Task: estimate the r2SCAN+rVV10 result for TiN(100) [Fm-3m] grown on SnSb2Te4(0001) [R-3m].
Answer: shortest distance across 3.06 Å and interface dipole -1.31 eV

Q: What does DFT-r2SCAN give for triclinic K2TaF8 in #2?
A: The energy above hull is 82 meV/atom, the cohesive energy is 4.60 eV/atom, the density is 3.25 g/cm³ and the formation energy with spin-orbit coupling is -3.078 eV/atom.

Q: What does r2SCAN+rVV10 give for monoclinic C10H12I4N2Pb in #14?
A: The mean Bader basin volume (N) is 12.7 Å³, the mean Bader basin volume (H) is 5.0 Å³, the mean Bader basin volume (Pb) is 26.7 Å³, the mean Bader basin volume (C) is 11.1 Å³ and the mean Bader basin volume (I) is 51.3 Å³.

Task: estimate the DFT-HSE06 result for cubic CuBe6AlSe8 in #216.
Answer: energy of formation -0.85 eV per atom

Task: estimate the DFT-r2SCAN result for SrCa3Pd in Pm-3m.
Answer: interband ε2 (0.5 eV) 39, interband ε2 (0.75 eV) 29, interband ε2 (1 eV) 28, interband ε2 (1.25 eV) 22, interband ε2 (1.5 eV) 14 and interband ε2 (2 eV) 7.3

Task: estimate the r2SCAN+rVV10 with HSE06 band edges result for Fm-3m HfO2(111) on Imma Zn2SnO4(101) [spinel (111)].
Answer: valence offset (film less substrate) -2.44 eV and conduction offset (film less substrate) 0.17 eV

Q: What does HSE06 + spin-orbit coupling give for the junction between ZnSe0.8125Te0.1875 and Si0.0625Ge0.9375, strained to GaAs (110) (remark: this method failed a lab check: barrier for electrons)?
A: The electron barrier from the first layer into the second is -0.167 eV.

Q: What does DFT-r2SCAN give for tetragonal Hf2MnIr in #123?
A: The energy of formation is -0.58 eV per atom.

Q: What does r2SCAN with HSE06 band edges give for sulfur on the nitrogen site in hexagonal NaPO3NH3 in #173 (in equilibrium with the phases into which the crystal would decompose)?
A: The formation energy with Fermi level in mid gap is 2.03 eV.

Task: estimate the DFT-r2SCAN result for orthorhombic MoPt2Ge2Si in #26.
Answer: bulk modulus 187 GPa

Q: What does vdW-DF-C09 give for the (001) surface plane of monoclinic Zr2NiCu in #11 (11.9 Å film) (remark: doubtful: it includes the strain energy of another functional's geometry)?
A: The surface energy is 2.54 J/m².

Task: estimate the DFT-PBEsol result for orthorhombic Mg2VPN4 in #42.
Answer: net moment 0.00 μB per atom

Task: estimate the DFT-r2SCAN result for AcCdSi in Imma.
Answer: mean interband ε2 from 800 to 2500 nm 23

Q: What does r2SCAN + spin-orbit coupling give for electrons in Tl3TaS4 in I-43m?
A: The highest power factor over relaxation time (with a coefficient of at least 100 microvolt per K, 300 K) is 4.1 ×10¹⁰ W/(m K² s) and the highest power factor over relaxation time (with a coefficient of at least 100 microvolt per K, 600 K) is 18 ×10¹⁰ W/(m K² s).

Q: What does DFT-r2SCAN give for triclinic Ba4Ge2SeS7 in #1 (remark: without LO-TO splitting)?
A: The top optical phonon is 401 cm⁻¹.

Q: What does DFT-r2SCAN give for rhombohedral Pd3CuSb8 in #148?
A: The colour CIELAB (L*) is 84, the colour CIELAB (a*) is 0.00, the colour CIELAB (b*) is -2 and the colour CIELAB (C*) is 2.

Q: What does DFT-HSE06 give for cubic Cs2LiCmCl6 in #225?
A: The calculated least direct gap is 6.10 eV and the calculated band gap with spin-orbit coupling is 5.61 eV.

Q: What does DFT-r2SCAN give for La2InAl5 in Amm2?
A: The reflectance (450 nm) is 60 %, the reflectance (550 nm) is 63 %, the reflectance (633 nm) is 65 % and the reflectance (650 nm) is 64 %.

In experiments on FeO (Fm-3m), the ordered moment is 4.03 μB (for Fe, for the composition Fe₀.₉₉O, at 8 K, by neutron diffraction, on a powder).
Q: What does DFT-HSE06 give for monoclinic FeO in #15?
A: The sizes of the largest moments within atomic spheres (Fe) is 3.40 μB.

Task: estimate the DFT-r2SCAN result for orthorhombic SrMg2Au in #63.
Answer: electron phonon coupling lambda 0.29, three lowest branches share of lambda 21 %, superconducting temperature 0.00 K, superconducting temperature anisotropic 0.00 K, Sommerfeld coefficient with phonon enhancement 6.3 mJ/(K² mol of formula units) and states of both spins at Fermi level 0.52 per eV per atom

Task: estimate the r2SCAN+rVV10 result for triclinic C11H9F3N4O7S in #2.
Answer: nearest neighbours (C–H) 1.08 Å, nearest neighbours (O–N) 1.22 Å, nearest neighbours (C–N) 1.33 Å, nearest neighbours (C–F) 1.34 Å, nearest neighbours (C–C) 1.36 Å and nearest neighbours (O–S) 1.45 Å

Task: estimate the DFT-r2SCAN result for orthorhombic AgInZrS4 in #74.
Answer: field gradient Vzz (Zr) 2.05 ×10²¹ V/m², field gradient's asymmetry (Zr) 0.65, quadrupole coupling size (Zr) 8.73 MHz and highest NQR line (Zr) 2.45 MHz

Q: What does r2SCAN with HSE06 band edges give for lanthanum on the calcium site in orthorhombic Sr5CaAl2O8F2 in #42 (remark: further charges may be stable)?
A: The unpaired electrons (charge +1) is 0.00 and the unpaired electrons (charge 0) is 1.

Q: What does r2SCAN + spin-orbit coupling give for positive charge carriers (holes) in orthorhombic MgCdTe2 in #31?
A: The highest power factor over relaxation time (300 K) is 6.0 ×10¹⁰ W/(m K² s), the highest power factor over relaxation time (600 K) is 17 ×10¹⁰ W/(m K² s) and the highest power factor over relaxation time (900 K) is 28 ×10¹⁰ W/(m K² s).